Calculated properties

Compound  Space group  Method  Remark  Formation enthalpy [eV atom⁻¹]  experiment
Co<sub>2</sub>MnTmSi<sub>2</sub>  Pmn2<sub>1</sub>, no. 31  DFT-r2SCAN  -  -0.56  -
Zr<sub>2</sub>P<sub>2</sub>S  P-3m1, no. 164  DFT-PBEsol  doubtful: it relaxed to a cell whose proportions differ from the given one's by over 8%  -1.01  -
TlBa2PaO6  C2/m  DFT-r2SCAN  -  -2.87  -
ScCo<sub>2</sub>Cu<sub>3</sub>O<sub>8</sub>  R-3m, no. 166  DFT-r2SCAN  -  -1.38  -
BeLiBN<sub>2</sub>  Pmm2, no. 25  DFT-r2SCAN  -  -1.10  -
Bi1 F4 K1  P4/mmm, no. 123  DFT-r2SCAN  -  -2.78  -
Rb3Sc3Sn2Se10  C2/m  r²SCAN+rVV10  -  -1.38  -
CrTiB<sub>4</sub>  Pmma, no. 51  DFT-r2SCAN  -  -0.72  -
Ni<sub>2</sub>YP<sub>2</sub>  I4/mmm, no. 139  DFT (LDA)  doubtful: it includes the strain energy of another functional's geometry  -1.13  -
NaK<sub>3</sub>Rb<sub>4</sub>O<sub>4</sub>  P-43m, no. 215  DFT-r2SCAN  -  -1.09  -
Ni2HfTe3  P21/m  r²SCAN+rVV10  -  -0.55  -
Ti4HgInC2  P-6m2  DFT-r2SCAN  -  -0.72  -
Ga<sub>3</sub>ZnTm<sub>2</sub>  P3m1, no. 156  DFT-r2SCAN  -  -0.66  -
GaNiNb<sub>4</sub>  P4/mcc, no. 124  DFT-r2SCAN  -  -0.24  -
Co<sub>2</sub>P  Fm-3m, no. 225  DFT-r2SCAN  -  -0.46  Co2P (anti-PbCl2 type, Pnma): formation enthalpy -179.9 kJ/mol, or -0.6215 eV/atom (from red phosphorus)
PdLi<sub>2</sub>Te  P6<sub>3</sub>/mmc, no. 194  DFT-PBE  -  -0.69  -
Sb2O2IBr  Cm  r²SCAN+rVV10  -  -1.03  -
BeHgO<sub>2</sub>  Cccm, no. 66  r²SCAN+rVV10  -  -1.51  -
MoYO<sub>3</sub>  R3c, no. 161  r²SCAN+U  -  -2.93  -
hexagonal RuScSi  -  DFT-r2SCAN  -  -0.97  -
NiMn<sub>2</sub>Sb  P4/nmm, no. 129  r²SCAN+rVV10  -  -0.14  -
HgCdSSe  P3m1, no. 156  DFT-PBEsol  -  -0.38  -
AuKPo  P6<sub>3</sub>/mmc, no. 194  DFT-r2SCAN  -  -0.64  -
NH<sub>4</sub>Cl  P4/nmm, no. 129  DFT-PBE  -  -0.62  NH4Cl (β): formation enthalpy -315.39 kJ/mol (298 K)
tetragonal LaSeF  -  DFT-r2SCAN  -  -3.34  -
ReMoTe<sub>2</sub>  Pm, no. 6  r²SCAN+rVV10  -  -0.16  -
KNb2F6  Cc  DFT-r2SCAN  -  -2.92  -
GaCuPdRh  F-43m, no. 216  DFT-PBEsol  -  -0.47  -
Nb<sub>2</sub>Ti  P-3m1, no. 164  MACE-MPA-0 (machine-learned potential)  -  0.00  -
HfYO<sub>2</sub>N  P2<sub>1</sub>2<sub>1</sub>2<sub>1</sub>, no. 19  DFT-r2SCAN  -  -3.12  -
ReWTa  Cmmm, no. 65  DFT-r2SCAN  -  -0.29  -
beta-AlLi  Fd-3m, no. 227  DFT-r2SCAN  -  -0.19  formation enthalpy -48.6 kJ/mol (experimental value quoted from Barin's thermochemical tables)